{"formula": "ordered Zn0.25Cd0.75AlAsO", "sg": "P1", "xc": "r2SCAN", "ΔEf [eV per atom]": -1.1}
{"formula": "C17H11N5O2", "sg": "P-1", "xc": "HSE06", "calculated bandgap energy [eV]": 2.2}
{"formula": "Au(111)/YTaO4(−111)", "xc": "r2SCAN+rVV10", "remark": "this method failed a lab check: a work of adhesion's change between two substrates", "interfacial cleavage energy [J/m2]": 0.59, "metal–substrate work of adhesion Wa (not exceeding 2σ_metal) [J/m2]": 0.59, "Young's contact angle [degrees]": 121}
{"formula": "C54 titanium digermanide", "xc": "r2SCAN", "a [Å]": 5.045, "unit-cell parameter b [Å]": 8.626, "lattice constant c [Å]": 8.732, "density [g/cm^3]": 6.752, "mean nearest-neighbor separation [Å]": 2.616, "expt.": "a = 8.618, b = 5.037, c = 8.796 Å (powder XRD, on the paper's own axes), density 6.69 g/cm³ (TiSi2 type, X-ray)"}